{"formula": "Ta2Co on GaSb(001)", "xc": "r²SCAN", "specific interface energy γi [J/m²]": 0.47}
{"formula": "Pt₃Bi₄", "sg": "No. 12", "xc": "r²SCAN", "first-neighbor distance r(Pt–Bi) [angstrom]": 2.76}
{"formula": "Ca2Cu3GaAl4", "sg": "P-4m2", "xc": "r²SCAN", "R at λ = 450 nm [%]": 51, "R at λ = 550 nm [%]": 59, "R at λ = 633 nm [%]": 63, "R at λ = 650 nm [%]": 63}
{"formula": "Cr₃TeO₈", "sg": "No. 186", "xc": "r2SCAN+SOC", "magnetocrystalline anisotropy energy per unit volume [MJ/m³]": -0.26, "spin magnetization μ₀M [T]": 0.69}
{"formula": "FeTa2Se5", "sg": "Cmcm", "xc": "r2SCAN+rVV10", "D(EF) [per eV per atom]": 0.087}
{"formula": "GaB₂P₃", "sg": "No. 156", "case": "biaxial ε∥ = +1.6%, (0001) plane", "xc": "PET-MAD-S 1.6 (machine-learned potential)", "strain energy [meV per atom]": 6.284, "average in-plane stress (tensile positive) [GPa]": 4.288}
{"formula": "V₄Cr₃Mo₂", "sg": "No. 8", "xc": "r²SCAN", "atomic volume [Å³ per atom]": 13.1}
{"formula": "As2Te2S", "sg": "R-3m", "xc": "r2SCAN+SOC", "remark": "The undoped crystal's own electrons and holes change the coefficient by 10 μV/K or more up to 10¹⁸ per cm³ at 600 K and up to 10¹⁹ at 900 K, and the second set's often at heavier doping and lower temperature too. Those values hang on the gap, and on giving electrons and holes the same relaxation time. r2SCAN usually makes a gap too narrow. HSE06 gives these bands a gap of 0.81 eV", "Seebeck coefficient S of the undoped material at 600 K [μV K⁻¹]": -126, "Seebeck coefficient S of the undoped material at 900 K [μV K⁻¹]": -75}
{"formula": "Sc₃C₂", "sg": "No. 166", "xc": "G₀W₀@r2SCAN", "inelastic lifetime τ of 2 eV electrons in the G0W0 approximation [fs]": 4.1, "mean free path for inelastic scattering of 2 eV electrons at the G0W0 level [nm]": 1.5, "mean free path for inelastic scattering of 5 eV electrons at the G0W0 level [nm]": 0.3, "G0W0 hole lifetime at 2 eV [fs]": 3.6, "G0W0 hole inelastic mean free path at 2 eV [nm]": 0.8}
{"formula": "VRh", "sg": "No. 51", "xc": "LDA", "near-Fermi-level density of states (DOS, window half-width ≈ 0.2 eV) [states/eV per atom]": 1.397, "avg. Fermi velocity vF [10⁵ m/s]": 2.837}
{"formula": "Li₆TeO₆", "sg": "No. 148", "xc": "PBEsol", "remark": "doubtful", "density [g/cc]": 3.237, "mean nearest-neighbour (NN) spacing [angstrom]": 1.930, "lattice parameter a [angstrom]": 8.094, "c-axis length [angstrom]": 7.195, "experiment": "a = 7.922, c = 6.956 Å (diffraction)"}
{"formula": "Ba₂TaO₄", "sg": "No. 139", "xc": "r²SCAN", "D(EF) [per eV per atom]": 0.29}